Simulation summary

| Formula | Space group | System | Theory | Remark | Mean atomic volume [Å^3/atom] | experimental value |
|---|---|---|---|---|---|---|
| HgSnF6 | #148 | - | LDA | - | 14 | - |
| InGeO3 | #162 | - | PET-MAD-S 1.6+D3(BJ) (machine-learned potential) | - | 14 | - |
| CeCoGe3 | #42 | - | SOGGA11 | - | 18 | CeCoGe3 (I4mm): volume 18.34 Å³/atom (diffraction) |
| dry ice (CO2) | - | at 2 GPa | rVV10 | - | 12 | CO2 (Pa-3) at ambient pressure: volume 14.82 Å³/atom (150 K, diffraction) |
| ZrV2N | #65 | - | MS-B86bl | - | 13 | - |
| GaAlSb2 | #156 | - | PET-OMAD-S (machine-learned potential) | - | 29 | - |
| ZrWS3Te | #156 | - | vdW-DF2 | - | 25 | - |
| HfZr2Rh5 | Pbam | - | r2SCAN | - | 16 | - |
| LaRuSn2 | #63 | - | r2SCAN | - | 24 | - |
| MgSn(AsO4)2 | #12 | - | r2SCAN | - | 12 | - |
| HfSnS4 | #156 | +4.5% uniaxial strain along [1-100] | PET-OMat-S+D3(BJ) (machine-learned potential) | - | 23 | - |
| Ag3Cu2 | #99 | - | r2SCAN | - | 15 | - |
| Cu2HfSe3 | #12 | - | r2SCAN | - | 21 | - |
| C20H10F6 | #15 | - | r2SCAN+rVV10 | - | 10 | - |
| NiCu3Al8 | #21 | at 12 GPa | r2SCAN | - | 13 | - |
| LaO2 | #71 | - | optB88-vdW | - | 17 | - |
| PtSnS2Se | #12 | - | r2SCAN+rVV10 | - | 25 | - |
| FrSc5S8 | #12 | - | r2SCAN | - | 23 | - |
| Ti4GaSn | #12 | - | r2SCAN | - | 17 | - |
| Rh2Ir3Pt3 | #21 | - | PBEsol | - | 14 | - |
| pirquitasite (Ag2ZnSnS4) | #82 | - | r2SCAN | - | 23 | - |
| CuS2Cl | #20 | - | rVV10 | - | 23 | - |
| Nb4C2BiS | #187 | - | r2SCAN | - | 15 | - |
| Mo5Rh3Ni2 | #8 | at 10 GPa | MACE-MPA-0 (machine-learned potential) | - | 14 | - |
| Fr4Na4Te3Se | #107 | +3% uniaxial strain along [110] | PBEsol | - | 39 | - |
| Au5AgSb | P4/mmm | -3% biaxial strain in the (100) plane | vdW-DF | - | 21 | - |
| NiGa2S4 | #12 | - | rVV10 | - | 20 | - |
| BaPb2O2Te | #11 | - | r2SCAN+rVV10 | - | 26 | - |
| NaLuRhSb | F-43m | - | PBEsol | - | 19 | - |
| Li2AgPaSe4 | #10 | - | r2SCAN | - | 22 | - |
| Hg2Sn4Se5Te | #156 | - | r2SCAN | - | 27 | - |
| Ni3PtAg5 | Imm2 | spins alternating (100) planes | PBEsol | doubtful: a label or description may not fit the structure that was computed | 14 | - |